Calculated properties

Crystal & Symmetry & System & Theory & Remark & Result & experimental value \\
\hline
Ti2Rh3In2 & R-3m & - & DFT (r2SCAN) & - & interband contribution to ε2 at 3 eV 24; interband contribution to ε2 at 5 eV 9.2 & - \\
P21/c NdSe2(100) on F-43m GaAs(110) & - & - & r2SCAN+rVV10 & - & W_sep 0.644 J/m2; shortest interatomic distance across the interface 2.56 Å; interfacial dipole shift -0.0859 eV & - \\
platinum manganese (101)/ilmenite-type calcium stannate (0001) & - & - & r2SCAN+rVV10 & - & shortest interatomic distance across the interface 2.38 Å; interfacial dipole shift 4.25 eV & - \\
Mg2In4Bi3 & P-1 & - & r2SCAN+rVV10 & - & stiffness coefficient c45 -1.7 GPa; stiffness coefficient c46 2.2 GPa; stiffness coefficient c56 0.4 GPa & - \\
LuGa3O6 & Pna21 & - & DFT (r2SCAN) & - & volume 11.3 A^3/atom & - \\
Mg6MnFeO8 & P4/mmm & - & r2SCAN+U & - & occupation n_3d per Mn atom 5.2; occupied Mn 3d band centre relative to the VBM -3.00 eV; occupation n_3d per Fe atom 6.2; occupied Fe 3d band centre relative to the VBM -3.42 eV; occupation n_2p per O atom 5.5; occupied O 2p band centre relative to the VBM -4.53 eV & - \\
MgBeSn2P4 & I-4 & - & DFT (r2SCAN) & - & max. principal κL (300 K, BTE, r2SCAN) 20.93 W m⁻¹ K⁻¹; r2SCAN isotope effect P = (κ_pure − κ_nat)/κ_nat on the lattice thermal conductivity at room temperature 9.1 % & - \\
cobalt sulfarsenide & P213 & electrons in the conduction band & HSE06+SOC & - & largest ratio of power factor to scattering time at room temperature 16 ×10¹⁰ W/(m K² s); largest ratio of power factor to scattering time at 600 K 47 ×10¹⁰ W/(m K² s); largest ratio of power factor to scattering time at 900 K 75 ×10¹⁰ W/(m K² s) & - \\
Ta2CrSi2C5 & P3m1 & - & PET-OMat-S (machine-learned potential) & without LO-TO splitting & top zone-centre optical mode 769 cm⁻¹ & - \\
P63/m Nb3Se4(10-10) on R-3m HgIn(01-12) & - & - & r2SCAN+rVV10 & - & W_sep 1.13 J/m2; shortest interatomic distance across the interface 2.80 Å; Φ(Nb3Se4) − Φ(HgIn) -0.40 eV & - \\
PtN2O2 & R-3m & at 1 GPa & HSE06+D3 & - & cell length a 3.115 Å; mass density 6.373 g/cm³; mean nearest-neighbour (NN) spacing 1.651 Å; shortest Pt–neighbor distance in the first coordination shell 2.017 Å; maximum distance from Pt to its first-shell neighbors 2.017 Å; (V − V0)/V0 -3.543 % & - \\
Pt4Cu3Al2 & P-3m1 & - & DFT (r2SCAN) & - & Bader volume averaged over Pt sites 20.0 Å^3; Bader volume averaged over Cu sites 10.8 Å^3; Bader volume averaged over Al sites 4.8 Å^3 & - \\
B2 LaAg & - & - & DFT (r2SCAN) & - & bulk modulus B 55 GPa & bulk modulus 48.9 GPa (270 K, from measured elastic constants) \\
dicobalt silicide (001)/rhodium(111) & - & - & r2SCAN+rVV10 & - & W_sep 4.64 J/m2; shortest interatomic distance across the interface 2.35 Å; Φ(Co2Si) − Φ(Rh) -0.496 eV & - \\
LaRhPdSb2 & P4/nmm & - & DFT (r2SCAN) & - & Vzz at the La nucleus 1.56 ×10²¹ V/m²; La-site field-gradient asymmetry parameter 0.00; unsigned quadrupole coupling constant (QCC) of La 7.78 MHz; highest La NQR frequency 1.67 MHz; Vzz at the Rh nucleus -4.04 ×10²¹ V/m²; Rh-site field-gradient asymmetry parameter 0.00 & - \\
(010)-oriented Cu2CdGeSSe3 surface & Cm & 12.0 Å thin film & AM05 & - & E_vac − E_VBM 5.11 eV & - \\